Simulation summary

Sc2CuAl8 [P4/mmm] by DFT (r2SCAN) -> Sc 3d partial density of states at the Fermi level per eV per Sc atom 0.59, Cu 3d partial density of states at the Fermi level per eV per Cu atom 0.11, Al 3p partial density of states at the Fermi level per eV per Al atom 0.24
AgGaPH [P3m1] by DFT (r2SCAN) -> lowest zone-centre optic mode frequency (negative when imaginary) -55.98 cm-1, average high-frequency dielectric constant 11.34, zero-frequency electronic refractive index (directional average) 3.368
Y4C3 [I-43d], P = 3 GPa by mTASK -> electron band mass 0.23 m_e
Mn7Sb10O18Br8 [P-1] by r²SCAN+U+rVV10 -> interlayer slip barrier per unit area 6.96 meV/Å²
amorphous Si1O1.71N0.19 on GaN by r²SCAN with hybrid band edges (remark: a learned potential made the glass; this method failed a lab check: barrier for electrons) -> electron injection barrier 3.854 eV
ReRu3Co2 [Amm2] by DFT (PBEsol) -> average volume per atom 12.4 Å^3/atom
CaF2 [Fm-3m] by DFT (r2SCAN) -> calculated density 3.22 g/cm3, energy relative to the most stable decomposition products -1359 meV per atom, energy of cohesion 5.53 eV per atom; vs lab value: density = 3.18 g/cm³ (natural), cohesive energy = 370.6 kcal/mol, or 5.357 eV per atom
V6PtAl [Pm-3] by PBEsol+DMFT -> max. long-lived d moment (PM state) 0.338 μB, largest instantaneous d-electron local moment 1.915 μB, quasiparticle mass enhancement factor m*/mb 1.336
ScNbNi14 [P4/mmm] by DFT (r2SCAN) -> EFG Vzz (Sc) -0.10 ×10²¹ V/m², Sc quadrupolar asymmetry parameter ηQ 0.00, Sc quadrupolar coupling constant CQ (absolute value) 0.551 MHz, highest-frequency Sc NQR line 0.118 MHz, EFG Vzz (Nb) -0.99 ×10²¹ V/m², Nb quadrupolar asymmetry parameter ηQ 0.00
TlLaSe2 [R-3m] by r²SCAN+rVV10 -> rate of change of the band gap with pressure -115 meV/GPa, computed ∂Eg/∂(ln V) 4.71 eV, bulk modulus 41.0 GPa
Ca2ZnTiO5 [Ima2] by DFT (r2SCAN) -> total magnetic moment per atom 0.00 Bohr magnetons per atom
LiCuAu2 [P4/mmm] by DFT (r2SCAN) -> average volume per atom 14.5 Å^3/atom
dimagnesium silicate (Mg2SiO4) [P-3m1], (10-10) surface, terminated by half a plane of Mg, with 2 O beneath, from the bulk band edges by hybrid DFT (HSE06) -> surface electron affinity χ -2.31 eV
C10H11CdNO8 [P-1] by r²SCAN+rVV10 -> elastic stiffness C45 6.1 GPa, elastic stiffness C46 -3.9 GPa, elastic stiffness C56 0.9 GPa
Tb2Cu(SO4)2(OH)4 [P21/c] by DFT (r2SCAN) (remark: 4f levels left out) -> E_hull 0.0 meV per atom, calculated density 4.80 g/cm3, total mag. moment w/o 4f contribution 0.00 μB per formula unit
RbKHgO [Imm2] by r²SCAN+rVV10 -> electron band mass 0.95 m_e
Mg3BeN2O [P4/mmm] by SevenNet-0 (machine-learned potential) -> isotropic shear modulus μ (Hill approximation) 61.45 GPa, Hill-averaged Young's modulus 159.4 GPa, c11 241.1 GPa, c12 55.31 GPa, c13 73.71 GPa, c33 300.9 GPa
Tl2AsHS4 [P1] by r²SCAN+rVV10 shifted to the HSE06 gap -> refractive index (589 nm, 36° from c) 2.71, n(589 nm) nearly ⊥ bc 2.83, refractive index at 589 nm for light polarized at 22° to b 2.91
Ba2CrPuO6 [Fm-3m] by r²SCAN+U -> EFG Vzz (Ba) -0.121 ×10²¹ V/m², Ba quadrupolar asymmetry parameter ηQ 0.00, Ba quadrupolar coupling constant CQ (absolute value) 0.693 MHz, highest-frequency Ba NQR line 0.346 MHz, EFG Vzz (Cr) -0.021 ×10²¹ V/m², Cr quadrupolar asymmetry parameter ηQ 0.00
C4H14Cl2N2 [P2_1/c] by r²SCAN+rVV10 -> average volume per atom 9.0 Å^3/atom; vs lab value: volume = 9.25 Å³/atom (100 K, diffraction)
CsIO3 [R3m] by r²SCANh -> average volume per atom 20.5 Å^3/atom; vs lab value: volume = 20.37 Å³/atom (296 K, diffraction)
tetragonal Ga2AsP (100) [zincblende (110)]/tetragonal BaTiO3 (110) junction by r²SCAN+rVV10 with HSE06 band edges -> valence band offset of Ga2AsP with respect to BaTiO3 3.33 eV, conduction band offset of Ga2AsP with respect to BaTiO3 1.80 eV
Y2Cu2O2TeSe [P4mm] by r²SCAN + spin-orbit coupling -> thermoelectric power of the undoped crystal at 900 K -160 uV/K
La2Pd4GaAl3 [P-4m2] by DFT (r2SCAN) -> average volume per atom 19.7 Å^3/atom
BaLaTcN4 [P2_1/m] by DFT (r2SCAN) -> E_hull 0.0 meV per atom, energy of cohesion 5.47 eV per atom, calculated density 5.50 g/cm3
molybdenum(V) fluoride (MoF5) [C2/m] by vdW-DF-cx -> spin magnetic moment of Mo 0.43 μB
cupric telluride (CuTe) [P-3m1] by r²SCAN+rVV10 -> shear modulus of elasticity 12 GPa, modulus of elasticity 33 GPa
Ni7InP2 [I4/mmm] by DFT (r2SCAN) -> C_abs/V of a small sphere in water (400–700 nm) 20 μm²/μm³, C_abs/V of a small sphere in water (700–1350 nm) 4.6 μm²/μm³
Sr6Nb7O21 [R-3] by r²SCAN+rVV10 -> smallest principal value of ħω_p 3.80 eV, second-largest principal plasma energy ħω_p as a fraction of the largest 1, fraction of incident solar radiation absorbed by a flat surface 41 %, visible light transmission (VLT) at 10 nm film thickness 98 %, −ε′/ε″ (633 nm) 2.07, reflectivity at 633 nm 64 %
Fe2MoO6 [P6_3/mmc] by r²SCAN+U -> stabilisation energy of spiral magnetic order with respect to the lowest-energy collinear order 10.0 meV per magnetic atom, magnitude of the spin-spiral wave vector q 362 ° per nm, real-space periodicity of the spiral magnetic order 10 angstrom, angle away from parallel or antiparallel alignment for the spiral's nearest rotating spins 61 degrees
Ca4Se3S [R3m] by r²SCAN+rVV10 -> shear modulus of elasticity 6 GPa, modulus of elasticity 16 GPa
amorphous Sr–Ti–O (20 at.% Sr, 20 at.% Ti and 60 at.% O), O interstitial by hybrid DFT (HSE06) (remark: this method missed its lab check; a learned potential made the glass; only 2 of 6 sites gave a value) -> standard deviation of the site distribution of vertical levels for the -1 to 0 transition, referenced to the valence band top 0.17 eV